Computed values

SnP2O6 (Pbca) | HSE06 | calculated band gap 4.87 eV
SrSb3Se6 (P2_1/m) | HSE06 | calculated band gap 0.00 eV
CsYCdF6 (Imma) | HSE06 | calculated band gap 6.37 eV
Sb2Se3 (Fdd2) | HSE06 | calculated band gap 0.54 eV [expt.: Sb2Se3 (phase not stated): band gap = 1.2 eV (direct, approximate)]
CrVO4-type InPO4 | LDA | calculated band gap 2.73 eV [expt.: band gap = 3.8 eV]
Cs4Mn3F10 (I4/mmm) | HSE06 | calculated band gap 5.61 eV
Cu2ZnSi0.875Ge0.125S4 (Pmn2_1), chemically disordered alloy | HSE06 | calculated band gap 2.42 eV
AuInTe2 (Ibam) | r2SCAN+rVV10 | calculated band gap 0.86 eV
RbCH4 (Pnma) | HSE06 | calculated band gap 0.00 eV
corundum-type In2O3 (R-3c) | HSE06 | calculated band gap 2.80 eV [expt.: band gap = 3.0 eV (corundum type, approximate)]
AgGaSiS4 (I-4) | HSE06 | calculated band gap 3.44 eV
MoH3F3 (R3m), at 12 GPa | DD-RSH-CAM | calculated band gap 5.81 eV
TiMo5NiPt (Pmm2) | PBEsol | calculated band gap 0.00 eV
InAl2N3 (Cmc2_1) | G0W0 with spin-orbit coupling | calculated band gap 3.91 eV
KLi2NpBr6 (R3) | HSE06 | calculated band gap 3.84 eV
K3In3RhO8 (R-3m) | HSE06 | calculated band gap 1.52 eV
Sr2AuGaP (P21/m) | HSE06 | calculated band gap 0.00 eV
ZrNbGa4 (P6/mmm) | HSE06 | calculated band gap 0.00 eV
Cs2MgI4(100) surface (I4/mmm), 14.5 Å film | HSE03 | calculated band gap 3.02 eV
Si2ZrTiO8 (Cmm2) | HSE06 | calculated band gap 3.64 eV
cubic perovskite BaZrO3 | LAK | calculated band gap 3.79 eV [expt.: optical gap = 4.76 eV (assuming an indirect gap, at an unstated temperature, from a Tauc plot of transmission, on a single crystal)]
Cs2LiSnBr5 (Cmc2_1) | r2SCAN+rVV10 | calculated band gap 2.64 eV
Ba4PdTi2O10 (Cmce) | HSE06 | calculated band gap 3.61 eV
CsK3Na2As2 (P3m1) | r2SCAN+rVV10 | calculated band gap 0.60 eV